Q: What does hybrid DFT (HSE06) give for CaTaNbO6 (Pna21)?
A: The theoretical band gap is 4.85 eV.

Task: estimate the DFT (r2SCAN) result for IrRh2Al3 (P4/mmm).
Answer: theoretical band gap 0.00 eV

Task: estimate the DFT (r2SCAN) result for beta-tellurium trioxide (-1.6% strain applied along the [0001] axis).
Answer: theoretical band gap 2.05 eV
In the lab, unstrained TeO3 (R-3c) shows a band gap of 3.1 eV (reanalysis of a published diffuse reflectance spectrum).

Task: estimate the TASK result for MgHgS2 (No. 156).
Answer: theoretical band gap 1.96 eV

Q: What does hybrid DFT (HSE06) give for CsHfPS5 (No. 2)?
A: The theoretical band gap is 2.98 eV.

Task: estimate the evGW@r2SCAN result for CaY2TiO6 (R3) (on the lattice of CaIn2TiO6).
Answer: theoretical band gap 7.12 eV

Q: What does HSE12 give for a (110) slab of Ba4SbBr5 (No. 12) (19.0 Å slab)?
A: The theoretical band gap is 2.38 eV.

Task: estimate the revPBE0 result for chalcopyrite copper gallium sulfide (No. 122).
Answer: theoretical band gap 2.89 eV
Experiment gives it a band gap of 2.54 eV (chalcopyrite, single crystal, 10 K, A-exciton series limit, E parallel c, exciton reflectivity spectra).

Q: What does r2SCAN+rVV10 give for Ag2Sb3Te3Se2 (No. 139)?
A: The theoretical band gap is 0.00 eV.

Q: What does DFT (r2SCAN) give for LaAuAsF (P4/nmm)?
A: The theoretical band gap is 0.00 eV.

Task: estimate the hybrid DFT (HSE06) result for FeSn2O2Cl2 (No. 12).
Answer: theoretical band gap 2.81 eV

Task: estimate the hybrid DFT (HSE06) result for BaAgCrTe3 (P21/m) (spins ferromagnetic).
Answer: theoretical band gap 0.44 eV

Task: estimate the DFT (r2SCAN) result for BaAuIn (No. 187).
Answer: theoretical band gap 0.00 eV

Task: estimate the HISS result for MgZn5 (No. 189).
Answer: theoretical band gap 0.00 eV
In the lab, MgZn5 (phase not stated) shows a band gap of 0 eV (metallic, no gap).

Task: estimate the DFT (r2SCAN) result for Mg4IrPdGe2 (No. 187).
Answer: theoretical band gap 0.00 eV

Q: What does DFT (r2SCAN) give for Ca3Pt3Al8 (C2/m)?
A: The theoretical band gap is 0.00 eV.

Task: estimate the r2SCAN+rVV10 result for C12H22ClNO4 (P21).
Answer: theoretical band gap 5.03 eV

Q: What does hybrid DFT (HSE06) give for Cs4(HSeO4)(HSO4)3 (P1)?
A: The theoretical band gap is 6.31 eV.

Q: What does hybrid DFT (HSE06) give for AgMgPO4 (No. 2)?
A: The theoretical band gap is 3.59 eV.

Task: estimate the SG4 result for SrNiSi3 (Fmm2).
Answer: theoretical band gap 0.00 eV

Q: What does DFT-LDA give for β-beryllium oxide?
A: The theoretical band gap is 7.13 eV.
Measurements on BeO (P63mc) find a band gap of 10.6 eV.

Task: estimate the hybrid DFT (HSE06) result for AgRhF6 (No. 2).
Answer: theoretical band gap 1.56 eV

Q: What does LDA+U give for DyTi2Co2 (No. 139) (+1.5% strain applied along the [100] axis)?
A: The theoretical band gap is 0.00 eV.

Task: estimate the hybrid DFT (HSE06) result for SrLuSi4N7 (No. 186).
Answer: theoretical band gap 4.32 eV